DFT results

PBEsol run on FrRbAg2Te2 (P-3m1) finished: atomic volume = 35 A^3/atom
r²SCAN run on Ta7V (Pmmm) finished: atomic volume = 18 A^3/atom
r²SCAN run on cubic ZnLi2Ge (F-43m) finished: atomic volume = 14 A^3/atom; vs measured: volume 14.28 Å³/atom (diffraction)
r2SCAN+U run on Fe5O2F8 (P21/c) finished: atomic volume = 12 A^3/atom
r²SCAN run on monoclinic Sm3TbP4O16 (Cm) finished: atomic volume = 12 A^3/atom
r²SCAN run on tetragonal Ru2CoY3 (P4/mmm) finished: atomic volume = 20 A^3/atom
PBEsol run on monoclinic Al5CuCo (Cm) finished: atomic volume = 14 A^3/atom
r2SCAN+rVV10 run on AlTiNS2 (P3m1) finished: atomic volume = 16 A^3/atom